Computed values

SrBi2Nb2O9 (space group Cmc21)
functional: DFT-r2SCAN
mean atomic volume: 13.9 Å³ per atom
experiment: volume = 13.53 Å³/atom (diffraction)

3R delafossite YCuO₂, +2% biaxial strain in the (11-20) plane
functional: DFT-HSE06
mean atomic volume: 15.7 Å³ per atom

Zr2Au4Zn3 (space group C2/m)
functional: DFT-r2SCAN
mean atomic volume: 17.5 Å³ per atom

CoPt₆Cu (space group Fm-3m, No. 225)
functional: DFT-r2SCAN
mean atomic volume: 14.4 Å³ per atom

Ca₂SiTe₄ (space group Imma, No. 74), Imma order with 62% unlike pairs
functional: DFT-PBEsol
mean atomic volume: 29.4 Å³ per atom

Li₆MgH₈ (space group Fm-3m, No. 225)
functional: DFT-r2SCAN
mean atomic volume: 9.0 Å³ per atom

half-Heusler zirconium nickel stannide (space group F-43m, No. 216)
functional: vdW-DF3-opt2
mean atomic volume: 19.0 Å³ per atom
experiment: volume = 18.91 Å³/atom (diffraction)

Rb₄BeAsP (space group R3m, No. 160)
functional: WC
mean atomic volume: 36.3 Å³ per atom